Calculated properties

r2SCAN run on Cl6Li2Pt [Pnnm, no. 58] finished: V/N = 21.6 Å³ per atom
r2SCAN+U run on chromium(IV) oxide [Pbcn, no. 60] finished: max. atomic moment = 1.97 μB, magnetic polarization J = 0.83 T, absolute value of the spin polarization at EF = 100 %, lowest energy among non-FM spin configurations, referenced to FM = 73 meV per magnetic atom; vs measured: CrO2 (P42/mnm): saturation magnetisation = 0.647 T (298 K)
HSE06 run on Ba5O15Ta4 [P-3m1, no. 164] finished: lattice parameter along the a axis = 5.789 Å, c-axis length = 11.86 Å, crystallographic density Dx = 7.965 g cm⁻³, nearest-neighbor distance averaged over all atoms = 2.091 Å, mean Ba–neighbor distance (9 nearest neighbors) = 2.852 Å; vs measured: a = 5.789, c = 11.82 Å (298 K, diffraction)
r2SCAN run on L12 GeMn3 finished: slope of ω(P) for the highest-energy phonon = 5.5 cm-1/GPa, −∂ln ν/∂ln V for the topmost phonon mode = 1.71, minimum of −∂ln ωi/∂ln V over modes with ωi ≥ 50 cm-1 = 1.48, bulk modulus B = 84 GPa; vs measured: GeMn3 (hexagonal, P63/mmc): bulk modulus = 66 GPa (resonant ultrasound spectroscopy)
r2SCAN run on CuF9K3Mg2 [C2/m, no. 12] finished: VB1–VB2 splitting in the spin channel of the VBM = 0.72 eV
r2SCAN+rVV10 run on C12H12N4S2 [P21/c] finished: energy above the convex hull = 248 meV per atom, E_coh = 4.83 eV atom⁻¹, crystallographic density Dx = 1.50 g cm⁻³
r2SCAN run on titanium(IV) sulfide [P-3m1, no. 164] finished: net magnetization = 0.00 Bohr magnetons per atom
r2SCAN run on F5Fr2Tl3 [C2/m, no. 12] finished: V/N = 24.8 Å³ per atom
OFR2 run on VRu3 [Pm-3m] finished: V/N = 13.4 Å³ per atom
r2SCAN run on Mn2Si2Y [I4/mmm, no. 139] finished: per-axis rms displacement of Y atoms from equilibrium at 0 K = 0.036 Å, per-axis rms displacement of Mn atoms from equilibrium at 0 K = 0.039 Å, per-axis rms displacement of Si atoms from equilibrium at 0 K = 0.046 Å
r2SCAN run on MnSnSr [P4/nmm, no. 129] finished: maximum atom-resolved spin moment = 4.145 μB
HSE06 run on wurtzite gallium(III) phosphide [P6_3mc, no. 186], copper dopant on a gallium site, 1 out of 18 (remark: doubtful: it includes the strain energy of another functional's geometry) finished: substitution energy E_sub = 2.73 eV
r2SCAN+U with independent particles and r2SCAN+U's gap run on Fe2MgO6Pd [R3, no. 146], gap: own, wavelength: 589, thickness: 200 finished: spread of the absorption onset energy E_onset between polarisations = 0.01 eV, α(589 nm) = 17.06 per μm, maximum theoretical power conversion efficiency (PCE) of a solar absorber layer 200 nm thick = 29.3 %, high-frequency dielectric constant ε∞ in the independent-particle approximation = 8.17
r2SCAN+rVV10 with HSE06 band edges run on AsP5 [Cm], S on P's site, site 2a at 0.26 0 0.14 finished: zero-phonon line (ZPL) for hole capture at q = -1 = 0.54 eV, classical barrier for nonradiative hole capture in charge state -1 = 0.01 eV
r2SCAN run on Mo2C [Pbcn], +1.5% biaxial strain in the (100) plane finished: computed bandgap energy = 0.00 eV; vs measured: unstrained Mo2C (alpha-Mo2C, orthorhombic, Pbcn): band gap = 0 eV (a metal, no gap)
MACE-MPA-0 (machine-learned potential) run on FeNiSb [P-62m, no. 189] (remark: not the ground state; without LO-TO splitting) finished: ω_max(Γ) = 260 cm-1
SCAN run on PbBi2S4 [Pnma] (remark: it relaxed far from the starting structure) finished: heat of formation = -0.39 eV atom⁻¹
r2SCAN+rVV10 run on AsCl6CsPb [P312, no. 149] finished: Vzz(As) = 0.186 ×10²¹ V/m², EFG asymmetry parameter η at the As site = 0.00, As NQCC (absolute value) = 1.40 MHz, max. NQR freq. (As) = 0.700 MHz, Vzz(Cl) = 11.6 ×10²¹ V/m², EFG asymmetry parameter η at the Cl site = 0.62
r2SCAN run on BaNi2S4 [P2_1/m, no. 11] finished: rigidity modulus = 26.8 GPa, Young's modulus E = 69.3 GPa, Poisson's ratio (μ) = 0.29, crystallographic density Dx = 4.46 g cm⁻³, B = 52.8 GPa, Ranganathan–Ostoja-Starzewski anisotropy index = 1.1
rVV10 run on InGa5Te3Se3 [Cm] finished: CBM effective mass = 0.11 m_e
r2SCAN run on Pt7Sn3 [C2/m, no. 12] finished: Im ε_inter at ħω = 0.5 eV = 31, Im ε_inter at ħω = 0.75 eV = 28, Im ε_inter at ħω = 1 eV = 36, Im ε_inter at ħω = 1.25 eV = 42, Im ε_inter at ħω = 1.5 eV = 36, Im ε_inter at ħω = 2 eV = 33
r2SCAN run on CuS2Se2V2 [F-43m, no. 216] finished: Curie point Tc = 425 K, mean-field ordering temperature = 640 K, Curie–Weiss temperature = 640 K, magnon energy bandwidth = 290 meV
r2SCAN run on Heusler ScPd2Sn [Fm-3m], neutral Sc vacancy, Sc-rich finished: formation energy before relaxation = 3.00 eV, ΔM_net = 0.0 μB
dielectric-dependent PBE0 run on film of a-Hf0.9Pr0.1O1.95 on GaN (remark: a learned potential made the glass; 4f levels left out) finished: computed band gap of the dielectric = 5.988 eV